Simulation summary

Crystal	Symmetry	Case	expt.	Method	Remark	Result
RhGa/CdSe (000-1)	-	-	-	r2SCAN	-	interface energy E_int 0.90 J m-2
t-Bi2Pt	-	-	Bi2Pt (pyrite, Pa-3): density = 13.526 g/cm³ (298 K)	r2SCAN+rVV10	-	modulus of rigidity 21.5 GPa; tensile modulus 57.0 GPa; Poisson's ratio 0.33; density 13 g cm⁻³; modulus of hydrostatic compression 52.0 GPa; universal anisotropy factor AU 1.2
rhombohedral CrIn2ScO6	R3, No. 146	-	-	r2SCAN+U and HSE06	-	electronic contribution to the dielectric constant 4.34; ionic part of the relative permittivity 9.54; real part of the refractive index 2.08; Δn 0.052; normal-incidence reflectivity from ε∞ 0.124; electronic polarizability volume 14.6 Å³ per formula unit
zircon-type VYO4	-	-	band gap = 3.8 eV (zircon, single crystal, optical absorption and reflectance)	r2SCAN+rVV10	-	calculated lowest direct bandgap 3.33 eV
triclinic Sn3In4O12	P1, No. 1	-	-	r2SCAN	-	rms displacement u_rms of O along [100] at T = 298 K 0.080 angstrom; rms displacement u_rms of O along [010] at T = 298 K 0.084 angstrom; r.m.s. amplitude of thermal vibration of O along the c-axis at T = 298 K 0.084 angstrom
tetragonal AlWV2	P4/mmm, No. 123	-	-	r2SCAN	-	perceptual lightness L* 82; CIELAB a* -1; b* coordinate in CIELAB colour space 5; CIELAB chroma 5
hexagonal ZrMg6Ca	P-6m2, No. 187	-	-	r2SCAN	-	interband ε2 at 3 eV 9.0; interband ε2 at 5 eV 4.0
ordered spinel Fe5LiO8	-	-	-	r2SCAN+U	-	valence-band effective DOS at 300 K 1.1e+20 per cm³; energy separation to the next valence band of the same spin 0.00 eV; E_VBM − E_VBM(opposite spin) 0.35 eV
Sr2Ir3PtSi4	P-4m2	-	-	r2SCAN	-	interband ε2 at 3 eV 9.1; interband ε2 at 5 eV 5.3
monoclinic V2Te3	C2/m, No. 12	-	-	r2SCAN+rVV10	-	normalized volume derivative of the magnetic moment, (V/M)(dM/dV) 0.60; modulus of hydrostatic compression 53.7 GPa
La10Si17	Imm2	-	-	r2SCAN	-	bulk resistivity times mean free path along the axis where the product is largest 80.9 ×10⁻¹⁶ Ω m²
tetragonal GaFeNi2	P4/mmm, No. 123	-	-	r2SCAN	-	interband ε2 at 3 eV 12; interband ε2 at 5 eV 6.9
tetragonal AgBaTe2	P4/nmm, No. 129	-	-	r2SCAN+rVV10	-	Drude plasma frequency 4.33 eV; RMS Fermi velocity 13.7 ×10⁵ m/s; resistivity–mean free path product (ρλ) 35.9 ×10⁻¹⁶ Ω m²; lowest plasma frequency ωp 0.11 eV; ωp,max 5.30 eV; resistivity–mean free path product along the best axis 23.9 ×10⁻¹⁶ Ω m²
tetragonal AlGa2Ta	I-4m2, No. 119	-	-	r2SCAN	-	modulus of rigidity 105 GPa; tensile modulus 254 GPa; Poisson's ratio 0.21; density 9.28 g cm⁻³; modulus of hydrostatic compression 146 GPa; universal anisotropy factor AU 0.21
monoclinic Pd3CoSe8	C2/m, No. 12	-	-	r2SCAN+rVV10	-	formation energy per atom -0.33 eV atom⁻¹
tetragonal FeCoMg30O32	P4/mmm, No. 123	-	-	r2SCAN+U	-	density 3.77 g cm⁻³
cubic CoTe2	Pa-3, No. 205	-	CoTe2 (phase not stated): Curie-Weiss temperature = -540 K (90 to 723 K)	r2SCAN	-	TC 445 K; mean-field transition temperature TMF 522 K; θCW 522 K; bandwidth of the spin-wave dispersion 353 meV
monoclinic La2SiO5	P21/c, No. 14	-	-	r2SCAN	-	electron polaron coupling constant α 3.43; polaron binding energy E_pol (electron) 214 meV; m*_pol (electron) 2.4 m_e; ⟨ħω_LO⟩ 59 meV
CoGa3(BO3)4	R-3	-	-	r2SCAN	-	formation energy per atom -2.23 eV atom⁻¹
monoclinic GeSeS	P21/c, No. 14	selenium antisite on the germanium site	-	r2SCAN+rVV10 with HSE06 band edges	further charges may be stable	PL band width W(300 K) for electron capture by the +2 state 0.38 eV
cubic Cr2WNb	Fm-3m, No. 225	-	-	r2SCAN	-	shortest Nb–Cr bond length 2.64 angstrom; shortest W–Cr bond length 2.64 angstrom
hollandite-type Cr4KO8	-	-	-	r2SCAN+U	-	formation energy per atom -2.19 eV atom⁻¹
Nb3Au2N	P4132	-	-	r2SCAN	-	elastic stiffness constant C11 351 GPa; elastic stiffness constant C12 169 GPa; elastic stiffness constant C44 101 GPa
Ca3Pt8As	R3m	-	-	r2SCAN	-	3d-projected local density of states at the Fermi level per eV per calcium atom 0.12; 5d-projected local density of states at the Fermi level per eV per platinum atom 0.41; 4s-projected local density of states at the Fermi level per eV per arsenic atom 0.007; 4p-projected local density of states at the Fermi level per eV per arsenic atom 0.66